{"formula": "ordered MnSe0.2Te0.8", "sg": "No. 119", "xc": "DFT (PBEsol)", "remark": "not the ground state", "magnetization M [Bohr magnetons per atom]": 2.4}
{"formula": "M-HoTaO4", "xc": "DFT (r2SCAN)", "remark": "4f moments left out", "magnetization M [Bohr magnetons per atom]": 0.0}
{"formula": "MgPt2Ni", "sg": "Cmmm", "case": "+2.25% shear strain between [010] and [100]", "xc": "r2SCAN+SOC", "magnetization M [Bohr magnetons per atom]": 0.3}
{"formula": "CsGdHgSe3", "sg": "Cmcm", "xc": "r2SCAN+rVV10", "magnetization M [Bohr magnetons per atom]": 0.0}
{"formula": "KNiBr4", "sg": "No. 2", "xc": "r2SCAN+U+rVV10", "magnetization M [Bohr magnetons per atom]": 0.2}
{"formula": "Ba3Fe2TcO9", "sg": "No. 164", "xc": "r2SCAN+U", "magnetization M [Bohr magnetons per atom]": 0.0}
{"formula": "Ba6Ga3O", "sg": "No. 4", "xc": "DFT (r2SCAN)", "magnetization M [Bohr magnetons per atom]": 0.1}
{"formula": "Ba2GdInTe5", "sg": "Cmc21", "xc": "AM05", "magnetization M [Bohr magnetons per atom]": 0.8}
{"formula": "Mn2CoGe", "sg": "No. 216", "case": "under 12 GPa", "xc": "DFT (r2SCAN)", "remark": "doubtful", "magnetization M [Bohr magnetons per atom]": 0.8, "measured": "Mn2CoGe (F-43m) at ambient pressure: saturation moment per atom = 0.7475 μB (polycrystal, 5 K, SQUID)"}
{"formula": "monoclinic Ba2CoSi2O7", "xc": "r2SCAN+U", "magnetization M [Bohr magnetons per atom]": 0.0}
{"formula": "AmMo2Si2C", "sg": "No. 123", "xc": "DFT (r2SCAN)", "magnetization M [Bohr magnetons per atom]": 1.0}
{"formula": "Cd2CrAl3O8", "sg": "No. 166", "xc": "PBEsol+U", "magnetization M [Bohr magnetons per atom]": 0.2}
{"formula": "BiFe2GaO6", "sg": "No. 15", "xc": "r2SCAN+U", "magnetization M [Bohr magnetons per atom]": 0.0}
{"formula": "YHfSnN3", "sg": "No. 1", "xc": "r2SCAN+rVV10", "magnetization M [Bohr magnetons per atom]": 0.0}
{"formula": "EuCr2B6", "sg": "Immm", "xc": "DFT (r2SCAN)", "magnetization M [Bohr magnetons per atom]": 0.0}
{"formula": "La2Ni3Zn", "sg": "No. 69", "xc": "DFT (r2SCAN)", "remark": "the magnetic order is undecided", "magnetization M [Bohr magnetons per atom]": 0.0}
{"formula": "Ca2Hf2Ni11Pd", "sg": "No. 139", "xc": "BEEF-vdW", "magnetization M [Bohr magnetons per atom]": 0.1}
{"formula": "ordered Mg0.25Zn0.75Se", "sg": "No. 121", "xc": "DFT (r2SCAN)", "magnetization M [Bohr magnetons per atom]": 0.0}
{"formula": "NiIr3", "sg": "No. 47", "xc": "DFT (r2SCAN)", "magnetization M [Bohr magnetons per atom]": 0.0}
{"formula": "Co2Au2Se5", "sg": "No. 10", "xc": "r2SCAN+rVV10", "magnetization M [Bohr magnetons per atom]": 0.0}
{"formula": "LaMn2Si2", "sg": "I4/mmm", "xc": "PBEsol+SOC", "magnetization M [Bohr magnetons per atom]": 0.7, "measured": "saturation moment per atom = 0.616 μB (ThCr2Si2 type, powder, 4.2 K, at 20 kOe, Faraday method)"}
{"formula": "KGdGeS4", "sg": "No. 4", "xc": "r2SCAN+rVV10", "magnetization M [Bohr magnetons per atom]": 0.0}
{"formula": "MoFe3", "sg": "No. 123", "xc": "DFT (r2SCAN)", "magnetization M [Bohr magnetons per atom]": 1.7}
{"formula": "CuAl2-type Zr2Ni", "xc": "vdW-DF-cx", "magnetization M [Bohr magnetons per atom]": 0.0}
{"formula": "Ba4UTi3O12", "sg": "No. 139", "xc": "r2SCAN+U", "magnetization M [Bohr magnetons per atom]": 0.0}
{"formula": "CaMgS2", "sg": "No. 166", "xc": "r2SCAN+rVV10", "magnetization M [Bohr magnetons per atom]": 0.0}
{"formula": "Hf2PtAl3", "sg": "No. 166", "xc": "DFT (r2SCAN)", "magnetization M [Bohr magnetons per atom]": 0.0}
{"formula": "Ba4PuCl10", "sg": "I4/m", "xc": "r2SCAN+rVV10", "magnetization M [Bohr magnetons per atom]": 0.4}
{"formula": "V3Ir4Zn", "sg": "P4/mmm", "xc": "DFT (r2SCAN)", "magnetization M [Bohr magnetons per atom]": 0.0}
{"formula": "Cs2CeAsS3Cl2", "sg": "No. 62", "xc": "r2SCAN+rVV10", "magnetization M [Bohr magnetons per atom]": 0.1}
{"formula": "Eu2UO5", "sg": "C2/c", "xc": "DFT (r2SCAN)", "magnetization M [Bohr magnetons per atom]": 1.8}
{"formula": "Pd2HfF8", "sg": "No. 12", "xc": "DFT (r2SCAN)", "magnetization M [Bohr magnetons per atom]": 0.0}